* BiSrS2F in P4/nmm: r2SCAN+rVV10 computed Eg (1L) 1.13 eV, computed monolayer band gap with spin-orbit coupling 0.57 eV
* TaAgCs2S4 in Fddd: r2SCAN+rVV10 shifted to the HSE06 gap photon energy at which the direct absorption coefficient reaches 1 μm⁻¹ 3.65 eV, computed blueshift of the absorption onset from the bandgap 0.16 eV, photon energy at which the direct absorption coefficient reaches 10 μm⁻¹ 3.89 eV, α_dir(589 nm) 0.00 per μm, limiting efficiency of a 0.5-micrometre-thick solar cell based on the direct absorption spectrum 0.7 %
* Sn4Al2La3 in C2/m, 119Sn Mössbauer effect: DFT-r2SCAN ⟨δ⟩ relative to CaSnO3 or SnO2 1.93 mm/s
* 2H-molybdenum(IV) selenide: r2SCAN+SOC (remark: The undoped crystal's own electrons and holes change the coefficient by 10 μV/K or more up to 10¹⁸ per cm³ at 900 K, and the second set's often at heavier doping and lower temperature too. Those values hang on the gap, and on giving electrons and holes the same relaxation time. r2SCAN usually makes a gap too narrow. HSE06 gives these bands a gap of 1.37 eV) σaa/τ at zero doping and T = 600 K 0.00061 ×10¹⁸ per Ω m s, σaa/τ at zero doping and T = 900 K 0.029 ×10¹⁸ per Ω m s, σcc/τ at zero doping and T = 600 K 0.00057 ×10¹⁸ per Ω m s, σcc/τ at zero doping and T = 900 K 0.025 ×10¹⁸ per Ω m s
* CoTh2C in Cmcm: DFT-r2SCAN Th 6d orbital occupancy per atom 2.7, band center ε_6d − EF of occupied Th states -2.25 eV, Th 5f orbital occupancy per atom 0.5, band center ε_5f − EF of occupied Th states -1.57 eV, Co 3d orbital occupancy per atom 7.9, band center ε_3d − EF of occupied Co states -1.56 eV
* CaSr2As2 in Ibam: r2SCAN and r2SCAN+rVV10 maximum polar-mode LO frequency ωLO 262 cm-1
* TcMg2Sc2 in I4/mmm: DFT-r2SCAN computed E_gap 0.00 eV
* PrCuAl3 in I4mm: DFT-r2SCAN root-mean-square displacement of Pr along one axis at 0 K 0.034 Å, root-mean-square displacement of Cu along one axis at 0 K 0.044 Å, root-mean-square displacement of Al along one axis at 0 K 0.053 Å
* PdAg2P2O7 in C2/c: DFT-r2SCAN phonon cut-off frequency ν_max 1185 cm-1, ωLO,max at Γ 1183 cm-1, phonon band center 431 cm-1, TD derived from the average phonon frequency 826 K, width of the widest forbidden frequency range between phonon bands 147 cm-1, zero-point vibrational energy 80.1 meV per atom
* amorphous Ta-Al-Zr-Hf-O (cation ratio Ta:Al:Zr:Hf = 43:23:18:16): r2SCAN+rVV10 (remark: a learned potential made the glass; this method failed its lab check; its conductivities tend to be low) AF thermal conductivity at 300 K 0.749 W/(m·K), coefficient of thermal diffusivity at 300 K 0.319 mm²/s
* Ga2MgBa2P4 in C2/m: DFT-r2SCAN Ba phonon band center 80 cm-1, Mg phonon band center 185 cm-1, Ga phonon band center 158 cm-1, P phonon band center 235 cm-1
* Ga3La2Ba in P4/mmm: DFT-r2SCAN near-Fermi-level density of states (DOS, window half-width ≈ 0.2 eV) 0.644 states/eV per atom
* PtCaGe in P2_1/c: DFT-HSE06 computed E_gap 0.00 eV
* CaCu5-type Fe5Y(11-21) slab: DFT-r2SCAN E_vac − EF 3.89 eV
* NbTlBa2O6 in I4/m: r2SCAN0+SOC computed direct gap Eg,dir 5.256 eV
* stannite copper cadmium tin sulphide in I-42m, neutral Cd vacancy (VCd), under cadmium-rich conditions: DFT-r2SCAN defect formation energy 1.95 eV
* Bi3AuCo in P2_1/m, biaxially strained by -1% in the (001) plane: PET-OMat-S (machine-learned potential) minimum optical phonon frequency ω_min at the Γ point (imaginary modes negative) 29.88 cm-1
* SnSbSe2 in P21/m: DFT-HSE06 computed band gap including spin-orbit coupling 0.00 eV
* Ni6SrSi4 in P-6m2: DFT-r2SCAN (remark: metallic, and in good metals electrons carry most of the heat) bulk-to-shear modulus ratio 2.30, P-wave velocity VP 6.31 km s⁻¹, speed of sound (transverse waves) 3.31 km s⁻¹, average sound speed v_avg 3.70 km s⁻¹, θD 470 K, minimum lattice thermal conductivity 1.3 W/(m·K)
* BaCuSbTe3 in P21/m: DFT-HSE06 computed minimum direct band gap 1.12 eV, computed band gap including spin-orbit coupling 0.85 eV, computed spin-orbit-corrected direct band-gap energy 0.86 eV
* GaSrCsSe3 in Cmcm: r2SCAN+rVV10 Cs 5p orbital occupancy per atom 6.0, centroid of the occupied Cs 5p PDOS (E_VBM = 0) -7.93 eV, Ga 4s orbital occupancy per atom 1.1, centroid of the occupied Ga 4s PDOS (E_VBM = 0) -6.63 eV, Ga 4p orbital occupancy per atom 1.8, Se 4p orbital occupancy per atom 4.9
* C7H5ClO3 in P2_1/c: r2SCAN+rVV10 average Bader charge of C 0.33 e, average Bader charge of H 0.32 e, average Bader charge of O -1.23 e, average Bader charge of Cl -0.23 e
* Th2Se5 in Pbcn: optB88-vdW cell length a 8.046 Å, unit-cell parameter b 10.761 Å, c 8.046 Å; vs lab value: a = 7.922, b = 10.716, c = 7.938 Å (diffraction, on the paper's own axes)
* fcc Cu (100) on cubic YSe (100), fit 2: r2SCAN+rVV10 interface separation energy 1.68 J/m^2, shortest film–substrate distance 2.64 Å, work function of the film minus that of the substrate 1.86 eV
* HP1-silicon(IV) sulfide, -1.2% uniaxial strain parallel to [001]: r2SCAN+D3(BJ) computed E_gap 3.41 eV
* YMg2Cu3 in P63/mmc: DFT-r2SCAN heat of formation -0.13 eV atom⁻¹
* orthorhombic PdF4 (010) on tetragonal BiOCl (001): r2SCAN+rVV10 with HSE06 band edges VBO (film − the substrate) -1.66 eV, CBO (film − the substrate) -2.07 eV
* Al(OH)2Br·2H2O(100) slab in C2/c, top layer half a plane of H, then half a plane of H and O: r2SCAN+rVV10 position of filled surface states above the valence band edge 0.38 eV, scalar surface stress ½ Tr f (positive if tensile) 0.0 N/m
* MgBeTe2 in I-42d, electrons: HSE06+SOC (S²σ/τ)_max at T = 300 K 6.8 ×10¹⁰ W/(m K² s), (S²σ/τ)_max at T = 600 K 22 ×10¹⁰ W/(m K² s), (S²σ/τ)_max at T = 900 K 40 ×10¹⁰ W/(m K² s)
* Mo2AgYbO8 in I-4: DFT-r2SCAN effective DOS Nv (T = 300 K) 1.1e+21 cm⁻³, spacing between the uppermost valence band and the next one of like spin 0.01 eV, separation of the valence-band edges of the two spin channels 0.05 eV
* GaIr5Hf2B2 in P4/mbm, 193Ir Mössbauer effect: DFT-r2SCAN mean IS (vs. metallic Ir) -0.09 mm/s
* RhRu6V5 in Immm: DFT-r2SCAN Vzz at the Rh nucleus 1.31 ×10²¹ V/m², η of the EFG at Rh 0.85